According to DFT (r2SCAN), Zr2PtAl intermetallic in Amm2, #38 has a width of the hyperbolic frequency range of 0.00 eV and an absorptive part ε2 of the interband dielectric function averaged from 800 to 2500 nm of 34.

At the DSH level, C6H4BrNO in P21 shows a theoretical E_gap of 4.02 eV.

According to r2SCAN+rVV10, CdBi2O2F4 in I4mm, #107 has an atomic volume of 15.0 Å³/atom.

At the r2SCAN+rVV10 with HSE06 band edges level, monolayer MoSi2N4 on Mo(110) (remark: this method failed a lab check: a barrier's change between two contacts, against spectra) shows an Ec − EF at the interface of -0.018 eV and an EF − Ev at the interface of 2.395 eV.

According to DFT (r2SCAN), the (101) face of Al4CON2 in I-42m, #121 (top layer a half layer of O, then Al) has a Δz of surface O (positive away from the slab center) of -0.08 angstrom.

According to DFT (r2SCAN), the (111) face of MoNaKO2F4 in P4/nmm, #129 (top layer O, then MoF3) has an azimuthally averaged tensile surface stress of -0.1 N/m.

At the r2SCAN+rVV10 level, amorphous Al38Hf36La26 oxide (remark: a learned potential made the glass) shows a mean Born charge of Al of 2.81 e, a mean Born charge of Hf of 4.68 e, a mean Born charge of La of 4.11 e and a mean Born charge of O of -2.28 e.

According to DFT (r2SCAN), antiperovskite Co3SnC in Pm-3m has an elastic constant C11 of 401 GPa, an elastic constant C12 of 132 GPa and an elastic constant C44 of 88.4 GPa.

At the r2SCAN+rVV10 level, cadmium hydroxybromide in P6_3mc, #186 shows an average electron effective mass of 0.28 m_e.

According to hybrid DFT (HSE06), Th2O8As2 in Cm, #8 has a theoretical E_gap of 4.71 eV.

According to DFT (r2SCAN), La4O4SeS2 in Amm2, #38 (at 600 K) has a lattice contribution to the thermal conductivity parallel to a of 3.6 W/m·K, a κL,b of 3.9 W/m·K and a κL along c of 1.9 W/m·K.

According to r2SCAN+rVV10, the orthorhombic Zr3AlN(001)/tetragonal PbTiO3(100) interface (remark: this method failed a lab check: work of separation) has a work of separation (WoS) of 2.80 J/m2.

At the PET-MAD-S 1.6 (machine-learned potential) level, Cu2ZnPbS4 in Ama2 shows a G_VRH of 20.35 GPa, a polycrystalline Young's modulus (Hill) of 54.06 GPa, a ν_VRH of 0.328, a longitudinal acoustic velocity (polycrystalline average) of 3.857 km s⁻¹, a shear sound speed (polycrystalline) of 1.950 km s⁻¹ and a θD from elastic constants of 237.9 K.

According to DFT (r2SCAN), Cs2TcF6 in P-3m1 has a phonon MFP at 50% of cumulative κL at 300 K from the Boltzmann transport equation with r2SCAN of 5.7 nm and a Γ_4ph/Γ_total of heat-carrying phonons at 300 K (r2SCAN, BTE) of 29.8 %.

According to DD-RSH-CAM, β-lead monoxide in Pbcm, #57 has a theoretical largest gap near EF of 3.211 eV and a theoretical energy gap between occupied and unoccupied states of 3.211 eV. In the lab, PbO (Pbcm) shows a band gap of 2.7 eV (β-PbO massicot, orthorhombic).

At the SevenNet-l3i5 (machine-learned potential) level, Rh2In2Sn intermetallic in P-3m1, #164 (-3% biaxial strain in the (0001) plane) shows a lowest zone-center optical phonon frequency (negative if imaginary) of 95.42 cm⁻¹.

At the DFT (r2SCAN) level, PdNiSn intermetallic in P4_2/mmc, #131 (on the lattice of CuNiSn) shows an average distance from each atom to its closest neighbor of 2.510 angstrom and an average Pd-site bond length (10 nearest neighbors) of 2.741 angstrom.

At the r2SCAN+rVV10 level, ZnBa2PN in P2_1/m, #11 shows an atomic volume of 24.7 Å³/atom.

According to DFT-LDA, plutonium disilicide in I4_1/amd, #141 (remark: not the ground state) has an atomic volume of 17.6 Å³/atom. In experiments on PuSi2 (I41/amd), the volume is 17.99 Å³/atom (diffraction).

At the DFT (r2SCAN) level, melt-quenched amorphous Ta2O5-BaO (49.6 mol% BaO, balance Ta2O5) (remark: a learned potential made the glass) shows a dielectric constant κ (static) of 13.7.

According to DFT (r2SCAN), FeNi4Pt7 in P-1 has a ρλ along the worst axis of 12.9 ×10⁻¹⁶ Ω m² and a current spin polarization of 39 %.

At the DFT (r2SCAN) level, Ta2VPt in Ama2 shows a net magnetic moment μ of 0.00 μ_B/atom.

According to r2SCAN+U, MnGe2O6 in P42/mnm (at 600 K) has a frequency at 50% cumulative lattice thermal conductivity for 100 nm grains of 153 cm⁻¹ and a frequency at 90% cumulative lattice thermal conductivity for 100 nm grains of 332 cm⁻¹.

At the DFT (r2SCAN) level, Na3GaCr2S6 (sodium gallium chromium sulfide) in C2/m, #12 shows a valence-band separation Ev1 − Ev2 within the VBM spin channel of 0.00 eV.